Simulation summary

crystal & space group & system & theory & remark & result & experiment \\
\hline
wurtzite indium(III) antimonide & - & - & M06-2X & - & computed band gap Eg 2.8 eV & InSb (cubic, F-43m): band gap 0.18 eV (300 K) \\
tetragonal Cr1 Pd9 Sn2 & P4/mmm & - & r2SCAN meta-GGA & - & Cr 3d partial density of states at the Fermi level per eV per Cr atom 2.09; Pd 4d partial density of states at the Fermi level per eV per Pd atom 0.54; Sn 5s partial density of states at the Fermi level per eV per Sn atom 0.070; Sn 5p partial density of states at the Fermi level per eV per Sn atom 0.30 & - \\
tetragonal Al4 Ba1 & I4/mmm & - & r2SCAN meta-GGA & - & real dielectric function ε1(633 nm) 5.1; optical dielectric constant (imaginary part, 633 nm) 34 & - \\
orthorhombic Au2 Ba1 Ga1 & Pmmn & - & r2SCAN meta-GGA & - & small-sphere absorption in water over the 400–700 nm range 26 μm²/μm³; small-sphere absorption in water over the 700–1350 nm range 4.7 μm²/μm³ & - \\
CaCuO2 & P4/mmm & - & r2SCAN meta-GGA & - & unit-cell parameter a 3.834 angstrom; lattice parameter c 3.163 angstrom; D_calc 4.845 g/cm^3; mean distance to the closest neighbouring atom 2.059 angstrom; shortest center-to-vertex distance in the Ca coordination polyhedron 2.485 angstrom; distance from Ca to its farthest first-shell neighbor 2.485 angstrom & a = 3.853, c = 3.177 Å (powder) \\
orthorhombic Ga3 Pt1 Rh1 & Immm & - & r2SCAN meta-GGA & - & Rh 4d partial density of states at the Fermi level per eV per Rh atom 0.33; Pt 5d partial density of states at the Fermi level per eV per Pt atom 0.16; Ga 4s partial density of states at the Fermi level per eV per Ga atom 0.060; Ga 4p partial density of states at the Fermi level per eV per Ga atom 0.24 & - \\
triclinic Br1 Se1 U1 & P-1 & - & r2SCAN+rVV10 & - & uranium 6d occupation number per atom 1.8; uranium 5f occupation number per atom 3.2; uranium 5f band centre (filled states only, valence band top at zero) -0.30 eV; selenium 4p occupation number per atom 4.5; selenium 4p band centre (filled states only, valence band top at zero) -3.42 eV; bromine 4p occupation number per atom 5.3 & - \\
orthorhombic Ag1 Se2 Y1 & P2_12_12_1 & V_Se center, 4a site (0.23, 0.59, 0.73), most favorable growth conditions for the defect & r2SCAN with HSE06 band edges & further charges may be stable & defect formation energy at the valence band maximum (q = +2) 1.14 eV; defect formation energy at the valence band maximum (q = 0) 2.54 eV & - \\
GaAs/Al0.375Ga0.625P0.8125Sb0.1875 interface, (110) orientation, at the in-plane lattice constant of GaAs & - & - & HSE06 with spin–orbit coupling & - & barrier height for holes going from the first layer to the second layer 0.228 eV; computed energy gap of the first layer 1.304 eV; computed energy gap of the second layer 1.659 eV & - \\
monoclinic N2 Sc1 Y1 & C2 & - & HSEsol & - & computed widest band gap in the vicinity of the Fermi level 0.886 eV; computed gap between the highest occupied and lowest unoccupied levels 0.886 eV & - \\
cubic Pb7 Sn1 Te8 & Fm-3m & - & r2SCAN+rVV10 & - & energy above the convex hull 2 meV per atom; energy of cohesion 3.29 eV atom⁻¹; D_calc 7.93 g/cm^3; DFT+SOC formation energy -0.380 eV atom⁻¹ & - \\
T-lanthanum cuprate & I4/mmm & - & r2SCAN meta-GGA & has imaginary modes & most negative phonon frequency -97 cm-1; ω_max 720 cm-1; maximum longitudinal phonon frequency at the Gamma point 720 cm-1 & - \\
tetragonal Cu1 N1 Ni2 Pd1 & P4/mmm & - & r2SCAN meta-GGA & - & B0 209 GPa & - \\
chalcopyrite AGS & I-42d & - & vdW-DF-C09 & - & mean atomic volume 22 Å³ per atom & volume 21.15 Å³/atom (diffraction) \\
TaNb5Mo4 & P4/mmm & - & r2SCAN meta-GGA & - & formation energy from the elements -0.1 eV atom⁻¹ & - \\
monoclinic N6 Ta3 Y1 & P2_1/m & - & r2SCAN with spin–orbit coupling & The undoped crystal's own electrons and holes change the coefficient by 10 μV/K or more up to 10¹⁹ per cm³ at 900 K, and the second set's often at heavier doping and lower temperature too. Those values hang on the gap, and on giving electrons and holes the same relaxation time. r2SCAN usually makes a gap too narrow. HSE06 gives these bands a gap of 1.29 eV & undoped thermopower S at 600 K with relaxation time inversely proportional to the DOS -310 μV/K; undoped thermopower S at 900 K with relaxation time inversely proportional to the DOS -305 μV/K & - \\
RbMgInBr6 & P312 & - & r2SCAN+D3(BJ)-ATM & doubtful & orientationally averaged effective hole mass (harmonic average) 1.645 m_0 & - \\
orthorhombic Cu1 Hf4 Si3 & Pmm2 & - & r2SCAN meta-GGA & - & spectral reflectance R(λ) at 450 nm 46 %; spectral reflectance R(λ) at 550 nm 48 %; spectral reflectance R(λ) at 633 nm 50 %; spectral reflectance R(λ) at 650 nm 50 % & - \\
tetragonal Ag2 Al2 La1 & I4/mmm & - & r2SCAN meta-GGA & - & G-modulus 33.1 GPa; Young's modulus 87.4 GPa; Poisson's ratio (μ) 0.32; D_calc 6.31 g/cm^3; bulk modulus of elasticity 80.6 GPa; A^U 0.43 & - \\
Cr3Mn3B4 & Amm2 & - & r2SCAN meta-GGA & - & electronic density of states at the Fermi level N(EF) 0.36 per eV per atom & - \\
orthorhombic Ac1 As1 O2 Zr1 & Cmcm & - & r2SCAN meta-GGA & - & mean atomic volume 18 Å³ per atom & - \\
tetragonal As1 Br2 Cl4 Cs2 Na1 & I4/mmm & - & DFT-LDA & - & B0 27 GPa & - \\
tetragonal Co2 Ga3 Ru1 & P4/mmm & - & PET-OMat-S (machine-learned potential) & - & frequency of the lowest Γ-point optical mode (negative values denote imaginary frequencies) 98.58 cm-1 & - \\
trigonal S2 Se4 Sn1 Zr2 & P3m1 & uniaxial strain ∥ [11-20]: -2.4% & rVV10 & - & E_strained − E_unstrained 4.853 meV per atom; applied uniaxial stress (σ > 0 for tension) -2.608 GPa & - \\